Calculated properties

* rhombohedral Ca₃SiO₅: an estimate of Ce³⁺'s light (r²SCAN+U ΔSCF and a learned potential's force constants) predicted Stokes shift ΔS of the Ce³⁺ activator 0.48 eV, estimated spectral width of each of the two luminescence bands of trivalent cerium at 300 K 278 meV
* Li3LuCl6 [C2]: an estimate of Ce³⁺'s light (r²SCAN+U ΔSCF and a learned potential's force constants) predicted Stokes shift ΔS of the Ce³⁺ activator 0.13 eV, estimated spectral width of each of the two luminescence bands of trivalent cerium at 300 K 142 meV
* Ca₂SiS₄ [Pnma, No. 62]: an estimate of Ce³⁺'s light (r²SCAN+U ΔSCF and a learned potential's force constants) predicted Stokes shift ΔS of the Ce³⁺ activator 0.30 eV, estimated spectral width of each of the two luminescence bands of trivalent cerium at 300 K 216 meV
* LiBaMgSiN₃ [C2/m, No. 12]: an estimate of Ce³⁺'s light (PBEsol ΔSCF and a learned potential's force constants) predicted Stokes shift ΔS of the Ce³⁺ activator 0.20 eV, estimated spectral width of each of the two luminescence bands of trivalent cerium at 300 K 179 meV
* Sr₂ZnO₃ (strontium zinc oxide) [C2/c, No. 15]: an estimate of Ce³⁺'s light (PBEsol ΔSCF and a learned potential's force constants) predicted Stokes shift ΔS of the Ce³⁺ activator 0.53 eV, estimated spectral width of each of the two luminescence bands of trivalent cerium at 300 K 294 meV
* Cs2NaLuH6 [Fm-3m]: an estimate of Ce³⁺'s light (PBEsol ΔSCF and a learned potential's force constants) predicted Stokes shift ΔS of the Ce³⁺ activator 0.24 eV, estimated spectral width of each of the two luminescence bands of trivalent cerium at 300 K 314 meV